Crystal  Space group  Case  Method  Result  expt.
Al3GaP4  P-43m  -  PBEsol  mean linear thermal expansion coefficient at 300 K 3.362 10⁻⁶/K; mean Grüneisen parameter at 300 K 0.512; heat capacity at constant pressure at 300 K 167.68 J/(mol K); entropy at 298.15 K 180.16 J/(mol K)  -
pyrite-type PtP2  -  -  PET-OMAD-S (machine-learned potential)  lowest optical phonon at the zone centre (negative if imaginary) 115.0 cm⁻¹; mean linear thermal expansion coefficient at 300 K 5.433 10⁻⁶/K; mean Grüneisen parameter at 300 K 1.246; heat capacity at constant pressure at 300 K 63.27 J/(mol K); entropy at 298.15 K 66.93 J/(mol K)  -
LaIrH2  Cmcm  element: H  PET-MAD, harmonic (on a structure that the potential relaxed and DFT didn't)  ratio of the lowest phonon gap's upper edge to its lower (1 if there is no gap) by a learned potential 4.58; zero-point energy by a learned potential 116.0 meV per atom; vibrational entropy at 298 K by a learned potential 93.6 J/(mol K); harmonic heat capacity at 298 K by a learned potential 58.4 J/(mol K); mean frequency of H's vibrations by a learned potential 1146 cm⁻¹; root-mean-square displacement of H along one axis at 298 K by a learned potential 0.149 Å  -
CaNiN (calcium nickel nitride)  P4/mmm  at: M  r2SCAN, harmonic, at constant volume  harmonic heat capacity at 298 K by r2SCAN 60.3 J/(mol K)  -
intermetallic YCo3Zn2  P6/mmm  -  PET-OMat, harmonic, at constant volume, on a structure that the potential relaxed and DFT didn't  harmonic heat capacity at 298 K by a learned potential 141.0 J/(mol K)  -
intermetallic Lu2Ni3Zn14  R-3m  -  a learned potential, quasi-harmonic to first order, at constant pressure, on a structure that the potential relaxed and DFT didn't  heat capacity at constant pressure at 300 K by a learned potential 466 J/(mol K)  -
Ni3Ga4Si3 (nickel gallium silicide)  Im-3m  -  PBEsol, quasi-harmonic to first order, at constant pressure, with the electrons' part, if any  heat capacity at constant pressure at 300 K by PBEsol 241 J/(mol K)  -
CoLiBO3  P-1  -  PBEsol, harmonic, at constant volume  harmonic heat capacity at 298 K by PBEsol 99.0 J/(mol K)  -
D022 NbAl3  I4/mmm  -  PBEsol  entropy at 298.15 K 88.92 J/(mol K)  -
Cs2BIBr6  C2/c  -  a learned potential, harmonic, on a structure that the potential relaxed and DFT didn't  ratio of the lowest phonon gap's upper edge to its lower (1 if there is no gap) by a learned potential 1.19; zero-point energy by a learned potential 25.7 meV per atom; vibrational entropy at 298 K by a learned potential 489 J/(mol K)  -
FrLaO2 (francium lanthanum oxide)  P6_3/mmc  -  PBEsol, harmonic  ratio of the lowest phonon gap's upper edge to its lower (1 if there is no gap) by PBEsol 1.04; zero-point energy by PBEsol 34.1 meV per atom; vibrational entropy at 298 K by PBEsol 140.4 J/(mol K)  -
LiMoO2 (lithium molybdenum oxide)  P-1  -  r2SCAN, harmonic  ratio of the lowest phonon gap's upper edge to its lower (1 if there is no gap) by r2SCAN 1; zero-point energy by r2SCAN 73.3 meV per atom; vibrational entropy at 298 K by r2SCAN 58.4 J/(mol K)  -
CdO  Fm-3m  -  PET-OMAD-S (machine-learned potential)  mean linear thermal expansion coefficient at 300 K 12.97 10⁻⁶/K; mean Grüneisen parameter at 300 K 1.879; heat capacity at constant pressure at 300 K 45.72 J/(mol K); entropy at 298.15 K 57.76 J/(mol K)  linear thermal expansion coefficient 13.4 10⁻⁶/K (NaCl type, mean coefficient on heating, labelled alpha-1000), heat capacity 43.43 J/(mol K) (B1, 298 K), standard entropy 54.8 J/(mol K) (298.15 K, evaluated compilation)
Heusler HfPd2Al  Fm-3m  at 4 GPa  PBEsol  lowest optical phonon at the zone centre (negative if imaginary) 88.89 cm⁻¹; mean linear thermal expansion coefficient at 300 K 10.05 10⁻⁶/K; mean Grüneisen parameter at 300 K 2.260; heat capacity at constant pressure at 300 K 98.56 J/(mol K); entropy at 298.15 K 159.76 J/(mol K)  HfPd2Al (cubic Heusler, Fm-3m) at ambient pressure: linear thermal expansion coefficient 14 10⁻⁶/K (293 to 723 K, high-temperature powder x-ray diffraction)
Hf3TaC4 (hafnium tantalum carbide)  Pm-3m  -  PET-OMAD-S (machine-learned potential)  mean linear thermal expansion coefficient at 300 K 5.934 10⁻⁶/K; mean Grüneisen parameter at 300 K 1.712; heat capacity at constant pressure at 300 K 152.00 J/(mol K); entropy at 298.15 K 161.76 J/(mol K)  -
Ga2BaPo4  I422  -  PBEsol, harmonic  top of the phonon spectrum by PBEsol 200 cm⁻¹; most imaginary phonon (negative, or 0 if there is none) by PBEsol 0 cm⁻¹; frequency of the lowest optical phonon at the zone's centre by PBEsol (negative if imaginary) 16 cm⁻¹; harmonic heat capacity at 298 K by PBEsol 170.8 J/(mol K); mean frequency of Ba's vibrations by PBEsol 74 cm⁻¹; root-mean-square displacement of Ba along one axis at 298 K by PBEsol 0.146 Å  -
intermetallic ScPtAl  P-62m  -  r2SCAN, harmonic, at constant volume  harmonic heat capacity at 298 K by r2SCAN 69.3 J/(mol K)  -
Mo3Ni  Pm-3m  -  PBEsol  lowest optical phonon at the zone centre (negative if imaginary) 191.2 cm⁻¹; mean linear thermal expansion coefficient at 300 K 7.484 10⁻⁶/K; mean Grüneisen parameter at 300 K 2.086; heat capacity at constant pressure at 300 K 97.32 J/(mol K); entropy at 298.15 K 128.40 J/(mol K)  -
Mn2Ge3O8  R-3m  -  harmonic phonons (r2SCAN+U+rVV10, with PBEsol+U's Born charges)  ratio of the lowest phonon gap's upper edge to its lower (1 if there is no gap) by r2SCAN+U 1.01; zero-point energy by r2SCAN+U 74.6 meV per atom; vibrational entropy at 298 K by r2SCAN+U 205 J/(mol K); harmonic heat capacity at 298 K by r2SCAN+U 235 J/(mol K)  -
rock-salt NbC  Fm-3m  -  PBEsol  mean linear thermal expansion coefficient at 300 K 5.640 10⁻⁶/K; mean Grüneisen parameter at 300 K 1.940; heat capacity at constant pressure at 300 K 37.54 J/(mol K); entropy at 298.15 K 35.18 J/(mol K)  linear thermal expansion coefficient 6.65 10⁻⁶/K (face-centred cubic), heat capacity 36.8 J/(mol K) (B1), standard entropy 8.9 cal/(mol K) (298 K)
rocksalt SnAs  Fm-3m  -  PBEsol, quasi-harmonic to first order, at constant pressure  heat capacity at constant pressure at 300 K by PBEsol 50.8 J/(mol K)  -
filled skutterudite Os4LaP12  -  -  a learned potential, quasi-harmonic to first order, at constant pressure, on a structure that the potential relaxed and DFT didn't  heat capacity at constant pressure at 300 K by a learned potential 359 J/(mol K)  -
intermetallic Sc4Sn3  I-43d  -  PBEsol, harmonic, at constant volume  harmonic heat capacity at 298 K by PBEsol 165.9 J/(mol K)  -
Al2B2P2O11  C2  -  PBEsol, harmonic  ratio of the lowest phonon gap's upper edge to its lower (1 if there is no gap) by PBEsol 1.03; zero-point energy by PBEsol 107.3 meV per atom; vibrational entropy at 298 K by PBEsol 265 J/(mol K); harmonic heat capacity at 298 K by PBEsol 248 J/(mol K)  -